DFT results

| Formula | Symmetry | System | experimental value | Functional | Remark | Result |
|---|---|---|---|---|---|---|
| ordered WSi0.75Ge1.25 | Imm2 | 15 GPa | - | DFT-r2SCAN | - | volume 14 Å³/atom |
| Ba4BiPO | I4mm | - | - | HSE06 + spin-orbit coupling | - | electrical conductivity per relaxation time σ/τ of the undoped material at 600 K 0.0036 ×10¹⁸ per Ω m s; electrical conductivity per relaxation time σ/τ of the undoped material at 900 K 0.058 ×10¹⁸ per Ω m s |
| Pd8PtAl2 | C2/m | - | - | DFT-r2SCAN | - | lightness (L*) 83; CIELAB a* 1; CIELAB b* 4; C* 4 |
| gadolinium orthoferrite (GdFeO3) | - | 155Gd nuclear gamma resonance (NGR) spectrum | - | DFT-r2SCAN | - | δ(Gd) relative to the SmPd3 source 0.54 mm/s; quadrupole coupling eQV_zz at the Gd site -6.22 mm/s; gadolinium electric field gradient (V_zz) -14.1 ×10²¹ V/m²; η_Q(Gd) 0.22 |
| Ba3Bi4O | P21/c | - | - | DFT-HSE06 | - | theoretical band gap 0.2 eV |
| gamma-trisilicon tetranitride | - | Cr_Si, 8a position with (x, y, z) = (0.12, 0.12, 0.12) | - | DFT-HSE06 | - | ε(-/2-) − E_v 4.09 eV; E_c − ε(-/2-) 0.66 eV |
| CaZn2O3 | Cmc21 | - | - | perturbation theory (r²SCAN) | - | ε_inf specified in the AMSET settings 3.7 |
| PdZnIn | Cmcm | - | - | DFT-r2SCAN | - | plasma energy 6.28 eV; Fermi velocity v_F (rms) 9.70 ×10⁵ m/s; ρ·λ 12.7 ×10⁻¹⁶ Ω m²; smallest principal plasma frequency 5.02 eV; ħω_p (max) 7.44 eV; resistivity–mean free path product along the best axis 9.95 ×10⁻¹⁶ Ω m² |
| Sc2Ni2Sn | Cmmm | - | - | DFT-r2SCAN | - | ΔE_f -0.6 eV/atom |
| MgSe2 | Pnnm | - | - | DFT-r2SCAN | - | convex hull distance ΔE_hull 40 meV atom⁻¹; cohesive energy 3.21 eV/atom; crystallographic density D_x 4.34 g/cm3 |
| ZrAuGa | P63/mmc | - | - | mBEEF | - | volume 18 Å³/atom |
| Al0.68Mg0.23B0.09O1.21N0.12 glass | - | - | - | r²SCAN+rVV10 | a learned potential made the glass | k_min(300 K) in the Cahill-Pohl model 1.4 W/(m K); Cahill–Pohl κ_min(T → ∞) 1.8 W/(m K); longitudinal acoustic velocity 7.79 km/s; shear wave speed 4.26 km/s |
| Zr2TiZnN | P4/mmm | - | - | DFT-r2SCAN | - | average Bader charge of Zr 1.28 e; average Bader charge of Ti 1.01 e; average Bader charge of Zn -1.46 e; average Bader charge of N -2.11 e |
| Li3Cr2(CO3)2(PO4)2 | P1 | - | - | r²SCAN+U | - | ΔE_f -2.2 eV/atom |
| Gd2Mo3O12 (gadolinium molybdate) | Pba2 | at T = 300 K | - | DFT-r2SCAN | - | median phonon MFP for thermal transport 15 nm; median group velocity v_g of the heat carriers 2.2 km/s; median heat-carrier lifetime 6.0 ps |
| Y2O2(SeO4) | I41/acd | - | - | DFT-r2SCAN | - | rms vibrational amplitude of yttrium along a single axis at T = 298 K 0.066 angstrom; rms vibrational amplitude of selenium along a single axis at T = 298 K 0.067 angstrom; rms vibrational amplitude of oxygen along a single axis at T = 298 K 0.086 angstrom |
| Cs3Ca2InCl9 | P-3m1 | - | - | r²SCAN+rVV10 shifted to the HSE06 gap | - | theoretical onset–gap separation (E_onset − E_gap) 0.15 eV; direct absorption edge (α = 10 μm⁻¹) 4.30 eV; direct-transition absorption coefficient α(589 nm) 0.00 per μm; ideal solar cell efficiency for a 0.5 μm thick absorber with direct absorption only 2.0 % |
| fluorcaphite (SrCa4(PO4)3F) | - | - | - | DFT-r2SCAN | - | modulus of rigidity 49 GPa; modulus of elasticity 125 GPa |
| Na2SiS3 | Cmc21 | at the lattice parameters of Ag2SiS3 | - | DFT-HSE06 | - | theoretical E_g (direct) 4.327 eV |
| RbLiO | Pnma | - | - | DFT-HSE06 | - | theoretical minimum vertical gap between the valence and conduction bands 3.84 eV; theoretical energy gap including spin-orbit interaction 3.79 eV; crystallographic density D_x 3.52 g/cm3; decomposition energy ΔE_d (compound minus competing phases) -5 meV atom⁻¹ |
| HfSeS2 | P21/m | carriers: electrons | - | DFT-HSE06 | - | m_e* (HSE06, lightest direction) 0.14 mₑ; largest principal electron effective mass (HSE06) 3.93 mₑ; assured HSE06 electron DOS effective mass 0.89 mₑ; electron Fermi-surface complexity factor calculated with the HSE06 hybrid functional 4.4; assured HSE06 conduction-band complexity factor 4.3; HSE06 minimum direct CB1–CB2 splitting near the CBM 0.21 eV |
| Chevrel-phase Mo3Se4(10-11) surface | - | - | - | DFT-r2SCAN | - | E_surf 0.3 J m⁻² |
| α-calcium pentafluoroaluminate | - | Mg_Al | - | r²SCAN with HSE06 band edges | further charges may be stable | zero-phonon line energy E_ZPL for capture of an electron by the defect with charge 0 6.35 eV; relaxation energy E_rel (electron capture, initial charge 0) 2.36 eV; average phonon energy ⟨ħω⟩ for electron trapping at a defect of charge 0 56 meV; lower bound to the Huang-Rhys S factor for electron capture at a centre in charge state 0 42.5; classical energy barrier to non-radiative electron capture by the defect in charge state 0 1.69 eV; photoluminescence peak energy for radiative recombination of a conduction-band electron with the defect in charge state 0 3.99 eV |
| NiNb2O6 (nickel(II) niobate) | Pbcn | - | a = 14.022, b = 5.675, c = 5.015 Å (diffraction, on the paper's own axes) | r²SCAN+rVV10 | - | lattice parameter a 13.994 angstrom; b-axis lattice constant 5.663 angstrom; unit-cell parameter c 5.000 angstrom |